What is the first electron affinity of tin (Sn)? It is 107 kJ/mol.

The first electron affinity of the osmium (Os) atom is 104 kJ/mol.

Tables give the first electron affinity of ruthenium (Ru) as 101 kJ/mol.

What is the first electron affinity of radon (Rn)? It is zero or negative, since the atom doesn't bind an extra electron.

The first electron affinity of yttrium (Y) is 30 kJ/mol.

The measured first electron affinity of selenium (Se) is 195 kJ/mol.